Crystal  Space group  Case  lab value  Functional  Result
hexagonal LaBr₃  P6₃/m  -  linear thermal expansion coefficient = 13.46 10⁻⁶/K (hexagonal, single crystal, along c), heat capacity = 99.56 J/(mol K) (298 K), standard entropy = 182 J/(mol K) (hexagonal, 298 K)  PBEsol  lowest optical phonon at the zone centre (negative if imaginary) 73.13 cm⁻¹; mean linear thermal expansion coefficient at 300 K 19.06 10⁻⁶/K; mean Grüneisen parameter at 300 K 1.303; heat capacity at constant pressure at 300 K 99.56 J/(mol K); entropy at 298.15 K 173.08 J/(mol K)
TaNi₂  I4/mmm  -  -  PBEsol  lowest optical phonon at the zone centre (negative if imaginary) 176.4 cm⁻¹; mean linear thermal expansion coefficient at 300 K 8.116 10⁻⁶/K; thermal expansion coefficient across the c axis at 300 K 7.691 10⁻⁶/K; thermal expansion coefficient along the c axis at 300 K 8.965 10⁻⁶/K; mean Grüneisen parameter at 300 K 1.849; heat capacity at constant pressure at 300 K 72.57 J/(mol K)
D022 TiAl₃  -  -  linear thermal expansion coefficient = 13.5 10⁻⁶/K, heat capacity = 90.48 J/(mol K) (powder, 298.15 K, adiabatic calorimetry)  PBEsol  lowest optical phonon at the zone centre (negative if imaginary) 202.6 cm⁻¹; mean linear thermal expansion coefficient at 300 K 10.55 10⁻⁶/K; thermal expansion coefficient across the c axis at 300 K 10.59 10⁻⁶/K; thermal expansion coefficient along the c axis at 300 K 10.46 10⁻⁶/K; mean Grüneisen parameter at 300 K 1.493; heat capacity at constant pressure at 300 K 89.92 J/(mol K)
ScAuSi  P6₃mc  element: Au  -  PBEsol, harmonic  ratio of the lowest phonon gap's upper edge to its lower (1 if there is no gap) by PBEsol 1.29; zero-point energy by PBEsol 35.9 meV per atom; vibrational entropy at 298 K by PBEsol 95.4 J/(mol K); mean frequency of Au's vibrations by PBEsol 90 cm⁻¹; mean force constant of Au by PBEsol 121 N/m; root-mean-square displacement of Au along one axis at 0 K by PBEsol 0.0331 Å
hexagonal NiSe  P6₃/mmc  double counting: fixed, kelvin: 600  -  PBEsol+DMFT at 600 K with a fixed double counting  magnetic ions' share of the states at the poorer edge of the gap by DMFT, taken as 0 if there is no gap or a wide band sets it 0.0 %; electronic heat capacity coefficient by DMFT 5.0 mJ/(mol K²)
SrInPbH  P3m1  element: Sr  -  PET-OMAD, harmonic, on a structure that the potential relaxed and DFT didn't  ratio of the lowest phonon gap's upper edge to its lower (1 if there is no gap) by a learned potential 1.16; zero-point energy by a learned potential 43.6 meV per atom; vibrational entropy at 298 K by a learned potential 160.0 J/(mol K); mean frequency of Sr's vibrations by a learned potential 76 cm⁻¹; mean force constant of Sr by a learned potential 35 N/m; root-mean-square displacement of Sr along one axis at 0 K by a learned potential 0.0552 Å
L12 HfAl₃  -  -  -  PBEsol, quasi-harmonic to first order, at constant pressure  heat capacity at constant pressure at 300 K by PBEsol 92.8 J/(mol K)
V₂MoP  P4₂/mmc  -  -  PBEsol, quasi-harmonic to first order, at constant pressure, with the electrons' part, if any  heat capacity at constant pressure at 300 K by PBEsol 90.8 J/(mol K)
hexagonal Laves phase HfAl₂  -  -  -  PBEsol, quasi-harmonic to first order, at constant pressure, with the electrons' part, if any  heat capacity at constant pressure at 300 K by PBEsol 68.7 J/(mol K)
Cs3NaPb8O18  R-3m  -  -  a learned potential, quasi-harmonic to first order, at constant pressure, on a structure that the potential relaxed and DFT didn't  heat capacity at constant pressure at 300 K by a learned potential 630 J/(mol K)
Al₂PSb  R3m  -  -  PBEsol  lowest optical phonon at the zone centre (negative if imaginary) 41.19 cm⁻¹; mean linear thermal expansion coefficient at 300 K 3.702 10⁻⁶/K; mean Grüneisen parameter at 300 K 0.494; heat capacity at constant pressure at 300 K 87.84 J/(mol K); entropy at 298.15 K 109.76 J/(mol K)
wurtzite ZnS  -  at 5 GPa  ZnS (phase not stated) at ambient pressure: Grüneisen parameter = 0.63 (298 K), heat capacity = 45.8 J/(mol K) (298 K, CVD); ZnS (wurtzite 2H, P63mc) at ambient pressure: linear thermal expansion coefficient = 6.2 10⁻⁶/K (298 K, average coefficient)  PET-OMAD-S (machine-learned potential)  lowest optical phonon at the zone centre (negative if imaginary) 62.90 cm⁻¹; mean linear thermal expansion coefficient at 300 K 3.998 10⁻⁶/K; thermal expansion coefficient across the c axis at 300 K 1.569 10⁻⁶/K; thermal expansion coefficient along the c axis at 300 K 8.855 10⁻⁶/K; mean Grüneisen parameter at 300 K 0.582; heat capacity at constant pressure at 300 K 44.28 J/(mol K)
SrCaHg₂O₄  R3̄m  -  -  a learned potential, harmonic, on a structure that the potential relaxed and DFT didn't  ratio of the lowest phonon gap's upper edge to its lower (1 if there is no gap) by a learned potential 1.58; zero-point energy by a learned potential 50.0 meV per atom; vibrational entropy at 298 K by a learned potential 229.6 J/(mol K)
GaAlN₂  Pmn2₁  -  -  PET-MAD, harmonic (on a structure that the potential relaxed and DFT didn't)  ratio of the lowest phonon gap's upper edge to its lower (1 if there is no gap) by a learned potential 1.08; zero-point energy by a learned potential 88.0 meV per atom; vibrational entropy at 298 K by a learned potential 51.6 J/(mol K); harmonic heat capacity at 298 K by a learned potential 64.8 J/(mol K)
thortveitite (Sc₂Si₂O₇)  -  -  linear thermal expansion coefficient = 5.4 10⁻⁶/K (polycrystal, 295 to 1523 K, dilatometry up to 1250 °C)  PBEsol  lowest optical phonon at the zone centre (negative if imaginary) 140.3 cm⁻¹; mean linear thermal expansion coefficient at 300 K 1.952 10⁻⁶/K; mean Grüneisen parameter at 300 K 0.397; heat capacity at constant pressure at 300 K 185.0 J/(mol K); entropy at 298.15 K 165.1 J/(mol K)
Ag₂BiTeI₃  Pm  -  -  r2SCAN+rVV10, harmonic  ratio of the lowest phonon gap's upper edge to its lower (1 if there is no gap) by r2SCAN 1; zero-point energy by r2SCAN 14.7 meV per atom; vibrational entropy at 298 K by r2SCAN 371.7 J/(mol K); harmonic heat capacity at 298 K by r2SCAN 172.2 J/(mol K)
ScInGaN₃  P3m1  -  -  PET-OMAD-S (machine-learned potential)  lowest optical phonon at the zone centre (negative if imaginary) 111.5 cm⁻¹; mean linear thermal expansion coefficient at 300 K 10.80 10⁻⁶/K; thermal expansion coefficient across the c axis at 300 K 11.93 10⁻⁶/K; thermal expansion coefficient along the c axis at 300 K 8.552 10⁻⁶/K; mean Grüneisen parameter at 300 K 2.066; heat capacity at constant pressure at 300 K 123.96 J/(mol K)
fcc Ca  -  at 6 GPa  Ca (Fm-3m) at ambient pressure: standard entropy = 41.6 J/(mol K) (298.15 K)  PBEsol  entropy at 298.15 K 37.23 J/(mol K)
YB₄  P4/mbm  -  -  PBEsol, quasi-harmonic to first order, at constant pressure, with the electrons' part, if any  heat capacity at constant pressure at 300 K by PBEsol 73.5 J/(mol K)
fcc Sr  -  -  linear thermal expansion coefficient = 23 10⁻⁶/K (fcc, 293 K), Grüneisen parameter = 0.9, heat capacity = 26.4 J/(mol K) (298 K), standard entropy = 55 J/(mol K) (298 K)  PBEsol  mean linear thermal expansion coefficient at 300 K 20.92 10⁻⁶/K; mean Grüneisen parameter at 300 K 0.953; heat capacity at constant pressure at 300 K 26.02 J/(mol K); entropy at 298.15 K 54.10 J/(mol K)
NaInS₂  R3̄m  -  -  PET-OMAD-S (machine-learned potential)  mean linear thermal expansion coefficient at 300 K 21.47 10⁻⁶/K; mean Grüneisen parameter at 300 K 1.610; heat capacity at constant pressure at 300 K 96.44 J/(mol K); entropy at 298.15 K 130.28 J/(mol K)
MgFeSiO₄  Imma  element: Si  -  PET-OMat, harmonic (on a structure that the potential relaxed and DFT didn't)  ratio of the lowest phonon gap's upper edge to its lower (1 if there is no gap) by a learned potential 1.28; zero-point energy by a learned potential 78.7 meV per atom; vibrational entropy at 298 K by a learned potential 103.6 J/(mol K); harmonic heat capacity at 298 K by a learned potential 123.9 J/(mol K); mean frequency of Si's vibrations by a learned potential 539 cm⁻¹; root-mean-square displacement of Si along one axis at 298 K by a learned potential 0.057 Å
rocksalt RbBr  Fm3̄m  at 3 GPa  RbBr (Fm-3m) at ambient pressure: heat capacity = 52.84 J/(mol K) (298 K), standard entropy = 108.35 J/(mol K) (298 K)  PBEsol  heat capacity at constant pressure at 300 K 50.04 J/(mol K); entropy at 298.15 K 97.76 J/(mol K)
TaIrSn  Pnma  element: Sn  -  a learned potential, harmonic, on a structure that the potential relaxed and DFT didn't  ratio of the lowest phonon gap's upper edge to its lower (1 if there is no gap) by a learned potential 1.06; zero-point energy by a learned potential 24.9 meV per atom; vibrational entropy at 298 K by a learned potential 115.8 J/(mol K); mean frequency of Sn's vibrations by a learned potential 161 cm⁻¹; root-mean-square displacement of Sn along one axis at 298 K by a learned potential 0.073 Å